Simulation summary

| Compound | Symmetry | System | Theory | Result | lab value |
|---|---|---|---|---|---|
| Ca$_{2}$Ag$_{4}$In$_{5}$ | #71 | - | r²SCAN | Fermi-level density of states 0.34 per eV per atom | - |
| KCuP$_{2}$Se$_{5}$ | #14 | - | r²SCAN+rVV10 shifted to the HSE06 gap | refractive index for 589 nm light polarised parallel to the b-axis 2.67; principal refractive index at 589 nm (8° from a) 2.85; refractive index at 589 nm approximately along c* 2.94 | - |
| MgNi$_{2}$O$_{3}$(010) surface | #71 | top layer MgNi$_{2}$O$_{3}$, then MgNi$_{2}$O$_{3}$ | r²SCAN+U | local magnetic moment of the topmost Ni atoms 1.66 μ_B | - |
| silver(I) dicyanamide | #62 | -3% axial strain along [001] at fixed cross-section | GW (G₀W₀@PBE) | calculated minimum direct band gap 5.545 eV | - |
| NiGeTeO$_{6}$ | #163 | - | r²SCAN+U shifted to the HSE06 gap | direct-transition absorption onset at α = 1 × 10⁴ cm⁻¹ 4.51 eV; calculated blueshift of the absorption onset from the bandgap 0.46 eV; direct-transition absorption onset at α = 10 × 10⁴ cm⁻¹ 5.26 eV; 589 nm absorption coefficient due to k-conserving transitions 0.00 per μm; ideal solar conversion efficiency of a 0.5 micron thick PV cell without phonon-assisted absorption 0.0 % | - |
| Rb$_{4}$Pu$_{3}$O$_{10}$ | #14 | - | r²SCAN+U | mean Bader basin volume V$_{Bader}$ of Rb 24.2 Å3; mean Bader basin volume V$_{Bader}$ of Pu 14.7 Å3; mean Bader basin volume V$_{Bader}$ of O 15.2 Å3 | - |
| VPt3 | Pmmn | - | PET-OMat-S (machine-learned potential) | V/N 14.9 Å^3/atom | VPt3 (Pm-3m): volume 14.59 Å³/atom (diffraction) |
| Cu$_{2}$GaBSe$_{4}$ | #82 | - | PET-OMAD-S (machine-learned potential) | G$_{VRH}$ 35.71 GPa; VRH Young's modulus 93.20 GPa; ω$_{max}$(Γ) of the simulation cell 537.7 cm-1; alloy formation enthalpy from the I-42d parent compounds CuGaSe$_{2}$ and CuBSe$_{2}$ 9.923 meV atom⁻¹; Poisson's ratio (Hill) 0.305; aggregate compressional wave velocity V$_{P}$ 4.709 km s⁻¹ | - |
| Cu$_{2}$ZnGeTe$_{4}$ | #121 | -4.5% axial strain along [110] at fixed cross-section | HISS | calculated minimum direct band gap 0.808 eV; E$_{strain}$ 18.05 meV atom⁻¹; stress along the uniaxial loading direction (positive for tension) -4.956 GPa | - |
| Ir$_{2}$HfIn(110) surface | #139 | - | r²SCAN | workfunction 4.12 eV | - |
| Mg3RhCu | Cmcm | - | r²SCAN | stiffness matrix element C$_{44}$ 64.1 GPa; stiffness matrix element C$_{55}$ 12.7 GPa; stiffness matrix element C$_{66}$ 64.8 GPa | - |
| La3Mg4Zn4 | Immm | - | r²SCAN | Fermi-level density of states 0.77 per eV per atom | - |
| 4H-carborundum | #186 | tantalum interstitial (Ta$_{i}$) | DD-RSH-CAM | (4+/5+) thermodynamic transition level above the valence band edge 0.10 eV; (4+/5+) thermodynamic transition level below the conduction band edge 3.26 eV; (3+/4+) thermodynamic transition level above the valence band edge 0.40 eV; (3+/4+) thermodynamic transition level below the conduction band edge 2.95 eV; (2+/3+) thermodynamic transition level above the valence band edge 1.23 eV; (2+/3+) thermodynamic transition level below the conduction band edge 2.12 eV | - |
| CsVP2S7 | C2 | - | r²SCAN | centre of gravity of the occupied S 3p states with respect to the top of the valence band -3.01 eV | - |
| Ba3GeSe4 | Pm | - | r²SCAN+rVV10 | mean Bader basin volume V$_{Bader}$ of Ba 28.0 Å3; mean Bader basin volume V$_{Bader}$ of Ge 25.1 Å3; mean Bader basin volume V$_{Bader}$ of Se 39.0 Å3 | - |
| ordered Hg$_{0.5}$Zn$_{0.5}$S | #115 | - | HSE06+SOC | undoped Seebeck coefficient α at 900 K (scattering rate ∝ DOS) -847 uV/K | - |